Simulation summary

At the DFT (PBEsol) level, Fe2IrGa in F-43m shows a minority-spin electron-phonon coupling constant λ of 0.33 and a λ_tr (minority spin) of 0.33. According to DFT (r2SCAN), cubic YScNiRu intermetallic in F4̄3m, No. 216 has an enthalpy of formation of -0.4 eV atom⁻¹. At the DFT (r2SCAN) level, chalcopyrite magnesium germanium phosphide shows a frequency of the strongest Raman-active phonon of 155 cm-1, an area percentage of the strongest Raman peak of 33, a Raman scattering efficiency S of the strongest mode of 1000 ×10⁻⁹ per cm per sr, a sum of the scattering efficiencies of all Raman lines of 3000 ×10⁻⁹ per cm per sr and an average electronic permittivity ε_el of 8.38. At the r2SCAN-L level, beta-gallium(III) nitride shows a zone-centre transverse optical phonon frequency of 532 cm-1. Measurements on it find a zone-centre TO phonon of 555 cm⁻¹ (zincblende, 298 K, Raman). At the DFT (r2SCAN) level, monoclinic La₄Pt₃Cu intermetallic in Pm, No. 6 shows a lightness (L*) of 73, a CIELAB a* (+ red, − green) of 0.00, a CIE b* of 5 and a CIELAB chroma C* of 5. At the DFT (r2SCAN) level, tetragonal SrRh₂Zn₂B (strontium rhodium zinc boride) in P4/mmm, No. 123 shows a spectral reflectance R(λ) at 450 nm of 42 %, a spectral reflectance R(λ) at 550 nm of 41 %, a spectral reflectance R(λ) at 633 nm of 46 % and a spectral reflectance R(λ) at 650 nm of 48 %. According to r2SCAN+U+rVV10, trigonal SrAgMnCl₆ (strontium silver manganese chloride) in P3̄1c, No. 163 has a main component V_zz of the EFG tensor at Mn of -0.52 ×10²¹ V/m², a η_Q(Mn) of 0.00, a magnitude of the Mn quadrupole coupling constant of 4.19 MHz, a highest NQR transition frequency for Mn of 1.26 MHz, a main component V_zz of the EFG tensor at Cl of 13.9 ×10²¹ V/m² and a η_Q(Cl) of 0.50. According to r2SCAN+rVV10 with HSE06 band edges, the orthorhombic Ba₂ZnAs₂(010)/tetragonal SnO₂(100) interface, coincidence cell 2 has a valence band offset (Ba₂ZnAs₂ relative to SnO₂) of 3.24 eV and a conduction band offset (Ba₂ZnAs₂ relative to SnO₂) of 1.51 eV. According to r2SCAN+rVV10, triclinic C₁₅H₉NO₃ in P1̄, No. 2 has an average Bader volume of C of 9.2 Å^3, an average Bader volume of H of 6.2 Å^3, an average Bader volume of O of 17.3 Å^3 and an average Bader volume of N of 11.2 Å^3. According to DFT (PBEsol), ZrCdCu in P-6m2 has a density of states within about 0.2 eV of the Fermi energy of 0.552 states/eV per atom, an average electron speed at the Fermi level of 4.357 10⁵ m/s, an isotropic shear modulus μ (Hill approximation) of 45.27 GPa, a Young's modulus (Voigt–Reuss–Hill average) of 119.8 GPa, an elastic modulus C11 of 205.4 GPa and an elastic modulus C12 of 86.99 GPa. According to DFT (PBEsol), cubic IrRuZnGa intermetallic in F4̄3m, No. 216 (biaxially strained by -2% in the (110) plane) has an atomic volume of 13 Å³/atom. According to DFT (r2SCAN), tetragonal Fe₂Zn₃ intermetallic in I4/mmm, No. 139 has an electronic DOS at the Fermi energy of 0.39 per eV per atom. According to DFT (r2SCAN), a (1 0 1) slab of tetragonal V₄MoIr₅ intermetallic in P4/mmm, No. 123 (thickness t = 8.1 Å) has a density of states within about 0.2 eV of the Fermi energy of 0.888 states/eV per atom. According to DFT (PBEsol), hexagonal Pu₂Ir₃Rh₃B₄ (plutonium iridium rhodium boride) in P6/mmm, No. 191 has a density of states within about 0.4 eV of the Fermi energy of 1.062 states/eV per atom, a spin polarization near E_F of 74.47 % and a maximum spin magnetic moment on a single atom of 4.827 Bohr magnetons. At the DFT (r2SCAN) level, antifluorite magnesium stannide shows a frequency of the strongest Raman-active phonon of 225 cm-1 and an average electronic permittivity ε_el of 15.19. When it is measured, the electronic permittivity is 15.5. At the r2SCAN+rVV10 level, orthorhombic In₂Sn₂Bi₃ intermetallic in Cmmm, No. 65 shows a theoretical electronic band gap of 0.0 eV. According to DFT (r2SCAN), trigonal Sr₃Mg₂Cu₂As₄ (strontium magnesium copper arsenide) in P3̄m1, No. 164 has an in-plane electron effective mass m*_ab of 0.67 m_e and an electron effective mass along the c axis of 0.88 m_e. According to DFT (PBEsol), Ti2NbCN2 in P63mc has an atomic volume of 10 Å³/atom. At the PET-OMat-S (machine-learned potential) level, In2Ga2AlN5 in R3m shows a bulk modulus B_0 of 145 GPa. At the the study of a defect in HSE06 (with r2SCAN's lattice and size correction) level, Hf on Lu's site in Lu2P3N7 in P-421m shows an E_C − E_D (HSE06) of 0.63 eV and a deepest defect energy level above the VBM or below the CBM, whichever is closer (DFT-HSE06) of 0.63 eV. At the DFT (PBEsol) level, hexagonal Na₂Cs intermetallic in P6₃/mmc, No. 194 shows an atomic volume of 54 Å³/atom. According to DFT (PBEsol), Cd4Cu2S5O in C2/m (on the lattice of Ca4Cu2S5O) has a mean nearest-neighbour (NN) spacing of 2.308 Å and an average Cd-site bond length (7 nearest neighbors) of 2.813 Å. At the hybrid DFT (HSE06) level, triclinic AlCo₇Si₈ (aluminum cobalt silicide) in P1, No. 1 (dopants on nearby sites) (remark: doubtful: it includes the strain energy of another functional's geometry) shows a pair interaction energy (negative = attractive) of 0.091 eV. According to DFT (r2SCAN), tetragonal Ba₂In₇Si (barium indium silicide) in P4̄m2, No. 115 has a wavelength of the reflectance dip of 550 nm and a R_min at the reflectivity dip of 58 %. At the DFT (r2SCAN) level, La2Pd5Ge2 in P4/mmm shows a hyperbolic window width of 0.00 eV and a mean imaginary part of the interband dielectric function from 800 to 2500 nm of 27. At the PET-OMat-S (machine-learned potential) level, orthorhombic Au₂In intermetallic in Pnma, No. 62 (remark: without LO-TO splitting) shows a highest Γ-point phonon frequency of 143 cm-1. At the DFT (r2SCAN) level, tetragonal Ti₃Cu₄ intermetallic in I4/mmm, No. 139 shows an atomic volume of 14 Å³/atom. As measured, it has a volume of 13.86 Å³/atom (diffraction). At the SOGGA level, wurtzite cadmium(II) oxide (uniaxial [11̄00] strain of +2%, laterally clamped) shows an energy difference ΔE with respect to the unstrained lattice of 2.600 meV per atom and a stress along the uniaxial loading direction (positive for tension) of 2.756 GPa. According to r2SCAN+rVV10 with HSE06 band edges, Al substituting for Ge in tetragonal AgInGeTe₄ in I4̄, No. 82 (at the defect's most favorable μ limit) has an energy of formation for net charge 0 with the electron chemical potential at the VBM of 0.69 eV and an energy of formation for net charge -1 with the electron chemical potential at the VBM of 0.72 eV. At the PBEsol+DMFT level, trigonal HfTi₂SSe₅ in P3m1, No. 156 (cell parameters taken from HfSn₂SSe₅) shows a largest long-lived d-shell local moment in the paramagnetic state of 0.051 Bohr magnetons and a largest instantaneous d-shell moment m_inst of 1.430 Bohr magnetons. According to DFT (r2SCAN), BaSi6N8 in Imm2 has a per cent change in a-axis length for a unit-cell volume change of 1 per cent of 0.39, a percent change in lattice parameter b per 1% change in volume of 0.32 and a percentage change in lattice constant c for a volume change of 1% of 0.29. At the r2SCAN with HSE06 band edges level, a vacant Zr site in tetragonal HfZr₃O₈ (hafnium zirconium oxide) in I4̄2m, No. 121 (2b position, fractional coordinates 0, 0, 0.5, optimal growth conditions for forming the defect) shows an energy of formation for net charge -4 with the electron chemical potential at the VBM of 13.30 eV.